DFT results

potassium ethanedioate (Pbam, No. 55) | Boltzmann equation in r2SCAN | r2SCAN Boltzmann-equation mean phonon linewidth relative to frequency at 300 K 18.05 %
SrGa12O19 (P63/mmc), Ga vacancy, site 2a at 0 0 0 | r2SCAN with HSE06 band edges (remark: further charges may be stable; By its imaginary polar vibration the perfect crystal would distort at 0 K, and these numbers are for the undistorted form) | (-1/+1) defect level above the top of the valence band 0.41 eV | (-1/+1) defect level below the bottom of the conduction band 3.58 eV | (-3/-2) defect level above the top of the valence band 1.55 eV | (-3/-2) defect level below the bottom of the conduction band 2.43 eV
SrGe5Br12 (C2/m, No. 12) | r2SCAN+rVV10 | hole mass along an axis tilted 25° from [10−1] 2.6 m_0 | hole mass along an axis tilted 8° from [101] 2.8 m_0 | hole effective mass along [010] 3.3 m_0
Hf4N3 (R3m, No. 160) | HSE | largest unsigned sphere-projected magnetic moment among hafnium sites 0.11 μB
Cs2CuNbTe4 (Fddd, No. 70) | r2SCAN+rVV10 | Cu quadrupolar coupling constant C_Q (absolute value) 6.36 MHz | frequency of the uppermost Cu NQR line 3.21 MHz | principal component of the electric field gradient at the niobium site -3.41 ×10²¹ V/m² | EFG asymmetry parameter η at the Nb site 0.17 | Nb quadrupolar coupling constant C_Q (absolute value) 26.4 MHz | frequency of the uppermost Nb NQR line 4.39 MHz
Cs3CoCl7 (P21/c, No. 14) | r2SCAN+U+rVV10 | compression modulus 19 GPa
Y2Ir4CuSi3 (P-4m2, No. 115) | r²SCAN | principal component of the electric field gradient at the yttrium site 3.08 ×10²¹ V/m² | EFG asymmetry parameter η at the Y site 0.21 | principal component of the electric field gradient at the copper site -1.18 ×10²¹ V/m² | EFG asymmetry parameter η at the Cu site 0.00 | Cu quadrupolar coupling constant C_Q (absolute value) 6.26 MHz | frequency of the uppermost Cu NQR line 3.13 MHz
Ca6Ag2Ga (Fmmm) | r²SCAN | visible light transmittance of a 10 nm film 59 % | width of the photon-energy range with hyperbolic dispersion 0.00 eV | mean interband ε″ (800–2500 nm) 35
Sc4Fe3Ga16 (P4/mmm, No. 123) | r2SCAN+DMFT at 600 K with a fixed double counting | percentage of magnetic-ion-derived states at the poorer edge of the DMFT gap E_g, reported as 0 if E_g is zero or set by a wide band 0.00 % | mean long-time local moment on iron in dynamical mean-field theory 0.65 μB
CuAuZn2 (I4/mmm, No. 139) | r²SCAN | distance between the nearest gold and zinc atoms 2.68 angstrom | distance between the nearest copper and zinc atoms 2.68 angstrom
6H-zinc monosulfide (P63mc, No. 186), vacant sulfur site, 2b site at fractional coordinates 1/3, 2/3, 0.29, optimal growth conditions for forming this defect | r2SCAN with HSE06 band edges | formation energy ΔE_f with the Fermi level at the center of the bandgap 2.03 eV
V4MoC4 (I4/m, No. 87) | GFN1-xTB (tight binding) | wavenumber of the lowest-lying optical phonon at the Brillouin zone centre (negative if imaginary) 140.2 cm⁻¹
pre-perovskite PbTiO3 (I4/m), Al on Ti's site | r2SCAN with HSE06 band edges (remark: further charges may be stable) | unpaired electron count at charge 0 1 | unpaired electron count at charge -1 0.00
caesium antimony bromide (P-3m1, No. 164) | LAK | average volume per atom 38.4 Å^3/atom [observed: volume 37.80 Å³/atom (diffraction)]
Ti2BiS (R3m) | r²SCAN | interband part of Im ε(ω) at a photon energy of 0.5 eV 37 | interband part of Im ε(ω) at a photon energy of 0.75 eV 34 | interband part of Im ε(ω) at a photon energy of 1 eV 39 | interband part of Im ε(ω) at a photon energy of 1.25 eV 33 | interband part of Im ε(ω) at a photon energy of 1.5 eV 28 | interband part of Im ε(ω) at a photon energy of 2 eV 21
CaAg4Sb2 (R-3m, No. 166), (10-14)-oriented surface, Ag-terminated, with Ag and Sb beneath | r²SCAN | work function 3.99 eV
lacunar spinel AlV4S8 (F-43m, No. 216) | r²SCAN | intraband plasma frequency 1.01 eV | rms Fermi velocity ⟨v_F²⟩^(1/2) 1.69 ×10⁵ m/s | bulk resistivity × electron mean free path 87.0 ×10⁻¹⁶ Ω m² | transport spin polarization -100 %
BaSr3O4 (Cmmm), La on Sr's site, site 2b at 0.5 0 0, in the growth that favours it most | r2SCAN with HSE06 band edges | formation energy ΔE_f with the Fermi level at the center of the bandgap -1.73 eV
KTiO3 (C2/m) | GGA-PBEsol | ΔE_f -2.36 eV/atom
ordered InAs0.5P0.5 (I-42d, No. 122) | r²SCAN | lattice dilation term of the bandgap temperature coefficient at 300 K -0.07 meV/K | lattice expansion contribution to the zero-point renormalization of the band gap -20 meV | thermal expansion contribution to the band gap renormalization at 300 K (including zero-point expansion) -30 meV
LaGa2AlS6 (C2/c, No. 15) | r²SCAN | average volume per atom 23.5 Å^3/atom
U2CmO6 (Cc, No. 9) | HSE | calculated VBM–CBM gap 1.56 eV
Sr2Fe3O3Se2 (Pbam, No. 55), evaluated at temperature T = 600 K | r²SCAN | median velocity of phonons carrying heat along the best-conducting direction 2.3 km/s | median relaxation time of heat-carrying phonons along the highest-κ direction 1.1 ps
LiBaP (P-6m2, No. 187) | r²SCAN | net magnetization 0.00 μB/atom
cubic barium silicide, holes | HSE06 with spin–orbit coupling | (PF/τ)_max (300 K) 12 ×10¹⁰ W/(m K² s) | (PF/τ)_max (600 K) 30 ×10¹⁰ W/(m K² s) | (PF/τ)_max (900 K) 41 ×10¹⁰ W/(m K² s)
MgIn2SnN4 (I-42m, No. 121) | HSE12s | Debye temperature from elastic wave velocities 446.7 K
Mg5AgIn (P4/mmm, No. 123) | r²SCAN | elastic stiffness C11 78.8 GPa | elastic stiffness C12 22.8 GPa | elastic stiffness C13 35.5 GPa | elastic stiffness C33 64.3 GPa | elastic stiffness C44 27.8 GPa | elastic stiffness C66 25.2 GPa
copper germanium selenide (Cc, No. 9), antimony-on-germanium substitution, growth conditions most conducive to defect formation | r2SCAN with HSE06 band edges (remark: further charges may be stable) | formation energy ΔE_f with the Fermi level at the center of the bandgap 1.37 eV
LiYCr2O8 (I-4m2) | r²SCAN | compression modulus 86 GPa
ordered Sn1.5Ge1.5Pb2 (R3m, No. 160) | GGA-PBEsol | DOS near E_F (about ±0.2 eV) 0.176 states/eV per atom
MgZnSe2 (Cm), V on Mg's site, site 2a at 0.25 0 0.74 | r2SCAN+rVV10 with HSE06 band edges | zero-phonon line energy E_ZPL for capture of a hole by the defect with charge 0 1.73 eV | relaxation energy for hole capture in charge state 0 0.46 eV | average vibrational quantum for hole capture by a center of charge 0 24 meV | lower bound on the HR factor for hole capture at charge 0 19.2 | classical barrier ΔE_b for non-radiative hole capture in the 0 charge state 0.87 eV | E_em (radiative h⁺ capture, initial charge 0) 1.27 eV
rutile germanium(IV) oxide (P42/mnm, No. 136), hydrogen interstitial next to an aluminum-on-germanium substitution | HSE | E_bind (E_F at the VBM, energy released on pairing) 0.34 eV | E_bind (E_F at midgap, energy released on pairing) 0.57 eV | E_bind (E_F at the CBM, energy released on pairing) 0.57 eV | E_bind (neutral defects, energy released on pairing) 4.08 eV